Calculated properties

crystal  symmetry  system  method  V/N [Å3/atom]  measured
C6H2Br2N2O  P212121  at 3 GPa  r2SCAN+D3(BJ)  12.0  C6H2Br2N2O (P212121) at ambient pressure: volume 13.87 Å³/atom (200 K, diffraction)
RuO2 (ruthenium oxide)  Pa-3  -  r²SCAN  9.5  RuO2 (P42/mnm): volume 10.46 Å³/atom (diffraction)